Simulation summary

yttrium platinum sulfide (Y2Pt2S7) in Fd-3m, cubic by r²SCAN shifted to the HSE06 gap => n(0) 3.40, ε∞ 11.6, refractive index at 589 nm 3.68, optical absorption edge at 1 μm⁻¹ (direct transitions only) 1.22 eV, calculated absorption threshold measured from the band-gap energy 0.16 eV, optical absorption edge at 10 μm⁻¹ (direct transitions only) 1.84 eV
sodium zinc oxide (Na2Zn2O3) in P4_32_12, tetragonal, neutral missing Na atom, Na-rich by DFT (r2SCAN) => formation energy before geometry optimization 4.02 eV
TiGeP2O in Cc, monoclinic by CAM-B3LYP+SOC => calculated min. direct gap 4.368 eV, arithmetic mean of the Voigt and Reuss shear moduli 18.68 GPa, Hill Young's modulus EH 44.28 GPa, Poisson's ratio νH in the Hill approximation 0.185, speed of sound (longitudinal, polycrystalline) 4.069 km s⁻¹, transverse sound velocity vt of the polycrystalline aggregate 2.530 km s⁻¹
gold tantalum sulfide (AuTa2S4) in Imm2, orthorhombic by DFT (r2SCAN) => shortest Au–S bond length 2.29 Å, shortest Ta–S bond length 2.46 Å
nickel palladium germanide (NiPd3Ge4) in Pm, monoclinic by DFT (r2SCAN) => ωp 4.93 eV, √⟨v_F²⟩ 7.31 ×10⁵ m/s, figure of merit ρ0λ 15.4 ×10⁻¹⁶ Ω m², lowest plasma frequency ωp 4.41 eV, maximum Drude plasma frequency 5.19 eV, ρλ product along the best axis 13.2 ×10⁻¹⁶ Ω m²
scandium sesquitelluride in P-1, triclinic by r²SCAN shifted to the HSE06 gap + spin-orbit coupling => calculated absorption threshold measured from the band-gap energy 0.55 eV, optical absorption edge at 10 μm⁻¹ (direct transitions only) 1.75 eV, α_dir(589 nm) 22 per μm, ideal solar cell efficiency for a 0.5 μm thick absorber with direct absorption only 8.0 %
Mg2TeSe in P4/mmm, tetragonal by r²SCAN shifted to the HSE06 gap => RI at 589 nm (polarization ⊥ c) 2.79, index of refraction along c at a wavelength of 589 nm 2.78
non-crystalline In25.6Sn12O62.4 by r²SCAN+rVV10 (remark: a learned potential made the glass; this method failed its lab check; its conductivities tend to be low) => diffuson thermal conductivity (Allen-Feldman) at room temperature 0.781 W/m·K, thermal diffusivity κ/(ρc) at room temperature 0.318 mm²/s
scandium gallium nitride (Sc3GaN) in P6_3/mmc, hexagonal by MACE-MPA-0 (machine-learned potential) => ΔEf -1.1 eV per atom
C3H7O2N in P-1, triclinic by r²SCAN+rVV10 => Vzz at the N nucleus -7.37 ×10²¹ V/m², quadrupole asymmetry parameter for nitrogen 0.37, unsigned quadrupole coupling constant (QCC) of N 3.64 MHz, max. NQR freq. (N) 3.07 MHz
rubidium sodium promethium iodide (RbNa2PmI6) in R3, rhombohedral by r²SCAN+rVV10 => ΔEf -1.6 eV per atom
hexagonal Pd2Si (11-21) deposited on δ-Ni2Si (001) by r²SCAN+rVV10 => ideal work of separation 3.17 J m-2, minimum distance across the interface d_min 2.23 Å, ΔΦ (film relative to the substrate) 0.33 eV
La2Rh4Sb3Te in P-4m2 by DFT (r2SCAN) => density of states at the Fermi energy including spin-orbit interaction 0.66 per eV per atom
CuAlGeS4 in I-4, tetragonal by DFT (r2SCAN) => number of electrons in occupied 3p states per S atom 4.7, DOS-weighted average of E − E_VBM over occupied S 3p states -3.30 eV
barium strontium oxide (Ba3SrO4) in Cmmm, orthorhombic, (2 0 1)-oriented surface, top layer Ba3SrO4, then Ba3SrO4, from the bulk band edges by hybrid DFT (HSE06) => E_vac − E_CBM 0.5 eV
InAsS3 in Cmc2_1, orthorhombic by r²SCAN+rVV10 => number of electrons in occupied 5s states per In atom 0.9, DOS-weighted average of E − E_VBM over occupied In 5s states -6.46 eV, number of electrons in occupied 5p states per In atom 1.6, number of electrons in occupied 4s states per As atom 1.9, DOS-weighted average of E − E_VBM over occupied As 4s states -10.01 eV, number of electrons in occupied 4p states per As atom 2.6
thallium mercury indium iodide (TlHgInI2) in P2_1/m, monoclinic by r²SCAN+rVV10 => formation energy relative to the convex hull 43 meV atom⁻¹, cohesive energy 2.18 eV per atom, crystal density 7.30 g/cm3, E_form (SOC) -0.409 eV per atom
CaIr3Ga4 in P4/mmm by DFT (r2SCAN) => unsigned quadrupole coupling constant (QCC) of Ga 4.97 MHz, max. NQR freq. (Ga) 2.50 MHz
C17H10F5FeNO in P2_1, monoclinic by r²SCAN+rVV10 => me* 5.60 m0
Hf3Rh2PdGaAl2 in Amm2, orthorhombic by DFT (r2SCAN) => calculated electronic band gap 0.0 eV
Y3IrPd2Al3 intermetallic in P-62m, hexagonal by DFT (r2SCAN) => CIELAB lightness 75, a* -1, color parameter b* 7, metric chroma C*ab 7
calcium ferrite-type CaAl2O4 in Pnma, orthorhombic, at 600 K by DFT (r2SCAN) => frequency at 50% cumulative lattice thermal conductivity for 100 nm grains 186 cm⁻¹, frequency at 90% cumulative lattice thermal conductivity for 100 nm grains 389 cm⁻¹
MgZrCuAg intermetallic in F-43m, cubic, on the lattice of MgZrAuAg by DFT (r2SCAN) => mean nearest-neighbor separation 2.899 Å, mean distance d_avg of the 8 nearest atoms from the Cu site 2.899 Å
CaRh6Ge3Sb in P-6m2, hexagonal by DFT (r2SCAN) => N(EF) 0.32 per eV per atom
rubidium potassium mercury chloride (RbKHg2Cl6) in C2/c, monoclinic by r²SCAN+rVV10 => formation energy relative to the convex hull 59 meV atom⁻¹, cohesive energy 2.52 eV per atom, crystal density 4.07 g/cm3, E_form (SOC) -1.404 eV per atom
Y3CoGe7 in Amm2 by DFT (r2SCAN) => Y 4d partial density of states at the Fermi level per eV per Y atom 0.33, Co 3d partial density of states at the Fermi level per eV per Co atom 0.54, Ge 4s partial density of states at the Fermi level per eV per Ge atom 0.044, Ge 4p partial density of states at the Fermi level per eV per Ge atom 0.22
FeCo6Ga3 intermetallic in P2_1/m, monoclinic, (0 1 0)-oriented surface, 8.0 Å film by vdW-DF-cx => magnetic moment 1.0 Bohr magnetons per atom
thallium strontium manganese bromide (TlSrMn2Br8) in P-3, trigonal by r²SCAN+U+rVV10 => ΔEf -1.3 eV per atom
Mg2SiO4 in Fd-3m by DFT (r2SCAN) (remark: without LO-TO splitting) => highest Γ-point phonon frequency 835 cm⁻¹ [measured: highest zone-centre phonon = 834 cm⁻¹ (Raman)]
Cs2GeSeTe in P2_1/m, monoclinic by DFT-PBEsol => harmonic mean of the directional hole effective masses 0.517 m0
Mn2ZnC in R3m by DFT-PBEsol => lowest Γ-point phonon frequency excluding acoustic modes (imaginary reported as negative) 112.9 cm⁻¹
K2CdCr2O8·2H2O in P-1, triclinic by DFT (r2SCAN) => mean Bader charge on potassium atoms 0.89 e, mean Bader charge on cadmium atoms 1.45 e, mean Bader charge on chromium atoms 2.19 e, mean Bader charge on oxygen atoms -1.02 e, mean Bader charge on hydrogen atoms 0.64 e